{"formula": "ZnTe", "case": "ε_biax = +0.5% in the (001) plane", "xc": "Stillinger-Weber (force field)", "strain energy per atom [meV per atom]": 0.305, "average in-plane normal stress (+ tensile, − compressive) [GPa]": 0.346}
{"formula": "Ba2BiO", "sg": "I4/mcm", "xc": "PBE", "density ρ [g/cm^3]": 6.11, "E_compound − E_competing phases [meV per atom]": -69, "cohesive energy per atom [eV atom⁻¹]": 4.14, "density of states at the Fermi energy [per eV per atom]": 0.15}
{"formula": "NaCl", "xc": "PBE+D4", "calculated bandgap energy [eV]": 4.98, "measured": "band gap = 9.0 eV (approximate, optical absorption)"}
{"formula": "KCuCl3", "sg": "C2/m, No. 12", "xc": "r2SCAN+rVV10", "net spin moment [μB/atom]": 0.00}
{"formula": "epsilon-Ti2N", "case": "+0.8% axial strain in the [110] direction", "xc": "PBEsol", "lattice parameter along the a axis [Å]": 4.919, "c-axis length [Å]": 2.998, "density ρ [g/cm^3]": 5.025, "mean NN distance [Å]": 2.058, "shortest center-to-vertex distance in the N coordination polyhedron [Å]": 2.054, "longest center-to-vertex distance in the N coordination polyhedron [Å]": 2.075, "measured": "unstrained Ti2N (P42/mnm): density = 4.913 g/cm³ (X-ray density); unstrained Ti2N (rutile, P42/mnm): a = 4.945, c = 3.034 Å"}
{"formula": "Li2AgFeF6", "sg": "R3", "xc": "r2SCANh", "calculated direct gap E_g^dir [eV]": 3.09, "density ρ [g/cm^3]": 4.25}
{"formula": "Rb4SnSi2Te6", "sg": "C2", "xc": "r2SCAN", "net spin moment [μB/atom]": 0.00}
{"formula": "FeSi-type RuSi", "sg": "P2_13, No. 198", "xc": "PBEsol", "density ρ [g/cm^3]": 8.314, "mean NN distance [Å]": 2.380, "lattice parameter along the a axis [Å]": 4.690, "Ru-site bond length averaged over the 13 nearest neighbours [Å]": 2.683, "measured": "density = 8.3 g/cm³ (cubic, T^4), a = 4.706 Å"}